Computed values

tetrafluoroethylene (C$_{2}$F$_{4}$) in No. 14 was studied in r2SCAN+rVV10, where its V/N equals 12 Å³/atom.
Rb$_{3}$Bi$_{2}$Cl$_{6}$F$_{3}$ in No. 164 was studied in r2SCAN+rVV10, where its V/N equals 27 Å³/atom.
Within r2SCAN+rVV10, ZnRh$_{2}$SiS$_{6}$ in No. 163 is found to have a V/N of 17 Å³/atom.
Within r2SCAN+rVV10, C15H13Br3N2O3 in P-1 is found to have a V/N of 11 Å³/atom.
Within DFT-r2SCAN, orthorhombic yttrium nickelate is found to have a V/N of 10 Å³/atom.
Within MACE-MPA-0 (machine-learned potential), Mn$_{2}$C in No. 58 (+0.8% strain applied along the [010] axis) is found to have a V/N of 9 Å³/atom.
Measurements on unstrained YAlO3 (P63/mmc) find a volume of 12.34 Å³/atom (diffraction). YAP (yttrium orthoaluminate) (+2% (100) biaxial strain) was studied in DFT-PBEsol, where its V/N equals 10 Å³/atom.
Within DFT-r2SCAN, ScPd$_{2}$ in No. 62 is found to have a V/N of 16 Å³/atom.
Within SevenNet-0 (machine-learned potential), Ga2CrTeO8 in Cmmm (-1.2% biaxial strain in the (001) plane) is found to have a V/N of 11 Å³/atom.
Within DFT-r2SCAN, HfCu$_{2}$Au$_{8}$ in No. 12 is found to have a V/N of 17 Å³/atom.
RbKH2 in R3m was studied in DFT-r2SCAN, where its V/N equals 25 Å³/atom.
FeCo$_{2}$Ni$_{2}$ in No. 83 (superlattice, 1/1 stacking) was studied in DFT-PBEsol, where its V/N equals 11 Å³/atom.